First-principles data

Pb2HgO2Cl2 (space group C2/m) by r2SCAN+rVV10 and r2SCAN => electron polaron coupling constant α 2.81, binding energy of the electron polaron 76 meV, polaron mass for electrons 0.91 m0, Fröhlich polaron coupling constant for holes 3.88, polaron binding energy for holes 107 meV, hole polaron effective mass 2.4 m0
YNi3 contact to Ge(111) by DFT-r2SCAN => interface energy -0.69 J m-2
Pd8AuBi2 (space group Imm2) by DFT-r2SCAN => bulk resistivity times mean free path along the axis where the product is largest 20.2 ×10⁻¹⁶ Ω m²
chalcopyrite ZnGeAs2 (space group I-42d) by DFT-r2SCAN => a-axis thermal pressure coefficient at 300 K 1.5 MPa/K, thermal pressure slope ∂Pth/∂T along b at 300 K 1.5 MPa/K, compressive thermal stress along c per unit temperature rise in a fixed cell at 300 K 1.4 MPa/K
CaSn3S4 (space group Pm) by r2SCAN+rVV10 => average QTAIM atomic volume of Ca 14.0 Å3, average QTAIM atomic volume of Sn 22.2 Å3, average QTAIM atomic volume of S 27.9 Å3
CrTiO3 (space group P1) by r2SCAN+U => stiffness coefficient c45 2.8 GPa, stiffness coefficient c46 1.3 GPa, stiffness coefficient c56 -13.2 GPa
melt-quenched amorphous Zn0.74In0.13W0.13O1.325 by r2SCAN with HSE06's shift (remark: a learned potential made the glass) => RI at 633 nm 2.050
(100) CaCN2 surface (space group Pnma), top layer N, then C, from the bulk band edges by DFT-HSE06 => surface ionization potential (IP) 6.04 eV
LaGaAl (space group P-6m2) by DFT-r2SCAN => Ga 4p electron count per atom (filled states) 2.4, occupied Ga 4p band centre relative to EF -2.02 eV, Al 3p electron count per atom (filled states) 2.1, occupied Al 3p band centre relative to EF -2.25 eV
CuCrSnSe4 (space group Imma) by DFT-r2SCAN => electron effective mass m* 0.53 m0
Ca3WO6 (space group R-3) by DFT-r2SCAN (remark: without LO-TO splitting) => ω_max(Γ) 810 cm^-1; vs experiment: Ca3WO6 (P21/c): highest zone-centre phonon = 810 cm⁻¹ (polycrystal, Raman)
(10-14) La2ZnFeO6 surface (space group R-3) by DFT-r2SCAN => E_surf 0.81 J m-2
HgMnTe2 (space group R3m) by r2SCAN+rVV10 => unscreened plasma energy of the conduction electrons 3.51 eV, minimum Drude plasma frequency over polarization directions 3.39 eV, lowest plasmon excitation energy 15.51 eV, LSPR quality factor −ε′/ε″ (λ = 633 nm) 0.02, solar energy absorption of an opaque layer 50 %, luminous transmittance of a 10 nm thick film 35 %
Sr2MnZnO2S2 (space group P3m1) by DFT-PBEsol => formation energy per atom -1.81 eV/atom
HfZrO4 (space group P-1), Zr vacancy (VZr) by r2SCAN with HSE06 band edges => unpaired electron count at charge -4 0.00
Pd2PtAg (space group R-3m) by DFT-r2SCAN => Pd 4d electron count per atom (filled states) 9.3, occupied Pd 4d band centre relative to EF -2.36 eV, Pt 5d electron count per atom (filled states) 8.9, occupied Pt 5d band centre relative to EF -3.06 eV, Ag 4d electron count per atom (filled states) 9.8, occupied Ag 4d band centre relative to EF -4.41 eV